DFT results

With r²SCAN, we obtain for C40 TiSi2 (P6222) a theoretical density of 4.12 g/cm³, a formation energy with respect to competing phases of 38 meV/atom, a cohesive energy of 5.18 eV/atom and a density of states at the Fermi level of 0.39 per eV per atom. Measurements on TiSi2 (Fddd) find a density of 4.043 g/cm³.
Calculations on Ga2AlBAs4 (P3m1) (on the lattice of Ga2AlBP4) with PET-OMat-S (machine-learned potential) yield a frequency of the lowest Γ-point optical mode (negative values denote imaginary frequencies) of 16.10 1/cm.
Calculations on CuAu-ordered CuAlSe2 (-0.8% uniaxial strain along [110]) with PET-MAD-S 1.6+D3(BJ) (machine-learned potential) yield an average volume per atom of 21.1 Å^3/atom. In experiments on unstrained CuAlSe2 (I-42d), the volume is 21.54 Å³/atom (diffraction).
With HSE, we obtain for a Cd-on-Te antisite defect in cadmium telluride (CdTe) (P6_422) (remark: further charges may be stable; From another starting structure this defect rearranged the whole cell, so a lower form exists, its energies are upper limits, and its levels may be wrong) a (2+/0) CTL above the VBM of 0.79 eV and a (2+/0) CTL below the CBM of 0.13 eV.
With r²SCAN, we obtain for mercury beryllium sulfide (HgBeS2) (I-42d) (temperature: 300, carriers: holes, doping: 19) an effective polar optical phonon energy of 24 meV and a longitudinal (P-wave) modulus fed into AMSET of 123 GPa.
With r2SCAN+rVV10 with HSE06 band edges, we obtain for Te vacancy in HgBeTe2 (I-42d) (in the growth that favours it most) a formation energy for EF in the middle of the band gap of 1.58 eV.
Calculations on Cs6CdBr8 (Fm-3m) with HSE yield a calculated minimum direct band gap of 4.57 eV, a calculated Eg (with SOC) of 4.38 eV and a calculated lowest direct energy gap with spin–orbit effects of 4.48 eV.
Calculations on BaSrCa2Pt (P4/mmm) with PBEsol+SOC yield a density of electronic states g(E) within roughly 0.2 eV on either side of the Fermi level of 0.762 states/eV per atom.
With r²SCAN, we obtain for TiFe6Ga intermetallic (Cmmm) a titanium 3d occupation number per atom of 3.0, a centre of gravity of the occupied Ti 3d states with respect to the Fermi energy of -2.20 eV, an iron 3d occupation number per atom of 6.8, a centre of gravity of the occupied Fe 3d states with respect to the Fermi energy of -2.46 eV, a gallium 4s occupation number per atom of 1.3 and a centre of gravity of the occupied Ga 4s states with respect to the Fermi energy of -7.63 eV.
With r2SCAN+rVV10, we obtain for nickel palladium niobium telluride (NiPdNbTe3) (P2_1/m) an absorption cross section per unit volume of a small sphere in water from 400 to 700 nm of 13 μm²/μm³ and an absorption cross section per unit volume of a small sphere in water from 700 to 1350 nm of 5.4 μm²/μm³.
Calculations on TiNb3Ir4 intermetallic (P4/mmm) with r²SCAN yield a K0 of 268 GPa.
Calculations on lanthanum rhodium palladium antimonide (La2RhPd3Sb4) (P-4m2) with r²SCAN yield an absorption cross section per unit volume of a small sphere in water from 400 to 700 nm of 19 μm²/μm³ and an absorption cross section per unit volume of a small sphere in water from 700 to 1350 nm of 7.6 μm²/μm³.
Calculations on amorphous Cu56Ca32B12 with r²SCAN (remark: a learned potential made the glass) yield a mass per unit volume of 4.51 g/cm³.
Calculations on a native N interstitial in Ge2ON2 (Cmc2_1) with r2SCAN with HSE06 band edges (remark: further charges may be stable) yield a zero-phonon transition energy for electron capture by the q = +1 defect of 3.26 eV, a structural relaxation energy after a defect of charge +1 captures an electron of 1.63 eV, a PL band maximum ħω_max for radiative capture of a CBM electron in charge state +1 of 1.63 eV and a free-to-bound emission linewidth at 300 K (electron capture in charge state +1) of 0.88 eV.
With LDA, we obtain for a film, in (100) orientation, of indium aluminum oxide (InAlO3) (about 10 Å thick (on the ordered crystal's own axes)) a VBM depth below vacuum of 7.10 eV.
Calculations on Zr5Mn4Ir intermetallic (P4/mmm) with r²SCAN yield an intraband plasma frequency of 2.42 eV, a square root of the mean-square Fermi velocity of 2.20 ×10⁵ m/s, a ρ0λ product of 21.1 ×10⁻¹⁶ Ω m², an ωp,min of 0.91 eV, a highest plasma frequency ωp in any direction of 2.89 eV and a ρλ product along the best axis of 14.8 ×10⁻¹⁶ Ω m².
With r2SCAN + SOC, we obtain for p-type carriers in Na2P2S6 (P2_1/m) a thermopower at 900 K for a doping level of 1e+18 cm⁻³ of 805 uV/K, a thermopower at 900 K for a doping level of 1e+19 cm⁻³ of 607 uV/K, a thermopower at 900 K for a doping level of 1e+20 cm⁻³ of 408 uV/K and a thermopower at 900 K for a doping level of 1e+21 cm⁻³ of 210 uV/K.
Calculations on MgGeSbAs (Ama2) (C2 order with 58% unlike pairs) with GGA-PBEsol yield a density of electronic states g(E) within roughly 0.4 eV on either side of the Fermi level of 0.284 states/eV per atom and a total energy with respect to the I212121-ordered phase of 53.24 meV/atom.
With r²SCAN, we obtain for IrPd7Pt4 (P-3m1) a calculated Eg (with SOC) of 0.00 eV.
Calculations on C2H6N8O3Pb (P2_1/c) with r2SCAN+rVV10 yield a K0 of 32 GPa.
With r²SCAN, we obtain for In12Ga7Sn intermetallic (R-3) an In 5s partial density of states at the Fermi level per eV per In atom of 0.13, an In 5p partial density of states at the Fermi level per eV per In atom of 0.28, a Ga 4s partial density of states at the Fermi level per eV per Ga atom of 0.099, a Ga 4p partial density of states at the Fermi level per eV per Ga atom of 0.36, a Sn 5s partial density of states at the Fermi level per eV per Sn atom of 0.085 and a Sn 5p partial density of states at the Fermi level per eV per Sn atom of 0.27.
With r2SCAN+rVV10, we obtain for strontium zinc bismuth phosphide (Sr2ZnBiP) (P2_1/m) (at 600 K) a frequency at 50% cumulative lattice thermal conductivity for 100 nm grains of 38 1/cm and a frequency at 90% cumulative lattice thermal conductivity for 100 nm grains of 102 1/cm.
Calculations on PtCuAu3 intermetallic (C2/c) with r²SCAN yield an absorptive part ε2 of the interband dielectric function averaged from 800 to 2500 nm of 24.
Calculations on Pnma PbCl2(100) on P63mc CdSe(10-10), fit 4 with r2SCAN+rVV10 with HSE06 band edges yield a valence band step from the substrate to the film of -1.71 eV and a conduction band step from the substrate to the film of 1.09 eV.
With r2SCAN+U, we obtain for cesium indium neptunium chloride (CsInNpCl6) (P312) an EFG tensor eigenvalue Vzz for Cs of 0.51 ×10²¹ V/m², an electric field gradient asymmetry η at the cesium nucleus of 0.00, a Cs quadrupolar coupling magnitude of 0.042 MHz, a highest ν_NQR(Cs) of 0.009 MHz, an EFG tensor eigenvalue Vzz for In of 1.98 ×10²¹ V/m² and an electric field gradient asymmetry η at the indium nucleus of 0.00.
Calculations on indium gallium antimonide (InGa7Sb8) (F-43m) with HSE yield an average volume per atom of 29.7 Å^3/atom.
Calculations on Y2Fe2RhIr2B4 (Fmmm) with r²SCAN yield a nearest-neighbour Fe–B distance of 1.98 Å, a nearest-neighbour Ir–B distance of 2.20 Å, a nearest-neighbour Rh–B distance of 2.20 Å and a nearest-neighbour Y–B distance of 2.83 Å.
Calculations on ScMnNi4 (F-43m) with r²SCAN yield an average volume per atom of 12.7 Å^3/atom.
With r²SCAN, we obtain for cerium iron boride (Ce4Fe3B6) (R-3m) a formation energy from the elements of -0.37 eV/atom.
With HSE, we obtain for molybdenum phosphide (MoP2) (Cmc2_1) (-1% uniaxial strain along [100]) a calculated band-gap energy of 0.00 eV. In the lab, unstrained MoP2 (orthorhombic Cmc21) shows a band gap of 0 eV (metallic, no gap).
Calculations on sodium cobalt chloride (NaCoCl3) (C2/c) with r2SCAN+U+rVV10 yield a Néel temperature TN of 6.5 K, a magnetic transition temperature (MFA) of 30 K and a Curie–Weiss temperature of -31 K.
Calculations on NaTmS2O8 (P2_1/m) with HSE yield a magnetization M of 0.17 μ_B/atom.